Task: estimate the PET-OMAD-S (machine-learned potential) result for L12 Ni3Sn (Pm-3m) (+0.8% uniaxial strain along [001]) (remark: without LO-TO splitting).
Answer: ω_max(Γ) 257 cm⁻¹

Q: What does GGA-PBEsol give for RbAu3Te2 (rubidium gold telluride) (P-3m1) (remark: without LO-TO splitting)?
A: The ω_max(Γ) is 207 cm⁻¹.

Task: estimate the GGA-PBEsol result for Li2HgSe (lithium mercury selenide) (Fm-3m) (remark: without LO-TO splitting).
Answer: ω_max(Γ) 252 cm⁻¹

Task: estimate the r²SCAN result for double perovskite Ca2MgIrO6 (remark: without LO-TO splitting).
Answer: ω_max(Γ) 759 cm⁻¹

Task: estimate the PET-OMat-S (machine-learned potential) result for Au5InSb (P4/mmm) (remark: without LO-TO splitting).
Answer: ω_max(Γ) 125 cm⁻¹

Q: What does MACE-MPA-0 (machine-learned potential) give for intermetallic Zr4MoGa (P4/mcc) (remark: without LO-TO splitting)?
A: The ω_max(Γ) is 147 cm⁻¹.

Task: estimate the GGA-PBEsol result for CsNaK2I4 (P2/m) (remark: without LO-TO splitting).
Answer: ω_max(Γ) 129 cm⁻¹

Q: What does PET-OMat-S (machine-learned potential) give for Na3NbSe4 (sodium niobium selenide) (I-43m) (remark: without LO-TO splitting)?
A: The ω_max(Γ) is 286 cm⁻¹.

Task: estimate the r²SCAN result for Ba4 Se3 Te1 (Pmmm) (remark: without LO-TO splitting).
Answer: ω_max(Γ) 134 cm⁻¹

Task: estimate the GGA-PBEsol result for Cu3Si2 (copper silicide) (R-3m) (+3.38% shear strain between [0001] and [1-100]) (remark: without LO-TO splitting).
Answer: ω_max(Γ) 344 cm⁻¹

Task: estimate the r²SCAN result for Mg4 S2 Se1 Te1 (R3m) (remark: without LO-TO splitting).
Answer: ω_max(Γ) 381 cm⁻¹

Q: What does PET-OMAD-S (machine-learned potential) give for Cs2Mg2SnTe4 (cesium magnesium tin telluride) (C2/m) (remark: without LO-TO splitting)?
A: The ω_max(Γ) is 282 cm⁻¹.

Task: estimate the r²SCAN result for lead dioxide (C2/m) (+1% uniaxial strain along [010]) (remark: without LO-TO splitting).
Answer: ω_max(Γ) 636 cm⁻¹
When unstrained PbO2 (P42/mnm) is measured, the highest zone-centre phonon is 653 cm⁻¹ (Raman).

Q: What does r²SCAN give for alpha-copper(II) arsenate (P2_1/c) (remark: without LO-TO splitting)?
A: The ω_max(Γ) is 838 cm⁻¹.

Q: What does GGA-PBEsol give for AlVO4 (F-43m) (+2% biaxial strain in the (001) plane) (remark: without LO-TO splitting)?
A: The ω_max(Γ) is 1002 cm⁻¹.

Task: estimate the HSE result for Ni2CuIn2 (P3m1) (remark: without LO-TO splitting).
Answer: ω_max(Γ) 240 cm⁻¹

Q: What does r²SCAN give for Ca4 O19 P6 (P-1) (remark: without LO-TO splitting)?
A: The ω_max(Γ) is 1302 cm⁻¹.

Q: What does GGA-PBEsol give for Ga3 In1 P3 Sb1 (R3m) (+1% biaxial strain in the (0001) plane, other dimensions held) (remark: without LO-TO splitting)?
A: The ω_max(Γ) is 352 cm⁻¹.

Q: What does PBEsol+U give for dicalcium cuprate (Immm) (remark: without LO-TO splitting)?
A: The ω_max(Γ) is 670 cm⁻¹.
In the lab, it shows a highest zone-centre phonon of 670 cm⁻¹ (powder, FTIR transmission).

Q: What does PET-OMat-S+D3(BJ) (machine-learned potential) give for In3 P1 Sb2 (P3m1) (remark: without LO-TO splitting)?
A: The ω_max(Γ) is 298 cm⁻¹.

Q: What does MACE-MPA-0 (machine-learned potential) give for Pd2InGa (P4/mmm) (remark: without LO-TO splitting)?
A: The ω_max(Γ) is 158 cm⁻¹.

Q: What does PET-MAD-S 1.6 (machine-learned potential) give for intermetallic Li3PdGa3Sn2 (P-62m) (remark: without LO-TO splitting)?
A: The ω_max(Γ) is 310 cm⁻¹.

Task: estimate the HSE result for chalcopyrite beryllium silicon nitride (I-42d) (remark: without LO-TO splitting).
Answer: ω_max(Γ) 912 cm⁻¹

Task: estimate the r²SCAN result for Ag6MgF12 (silver magnesium fluoride) (R-3) (remark: without LO-TO splitting).
Answer: ω_max(Γ) 466 cm⁻¹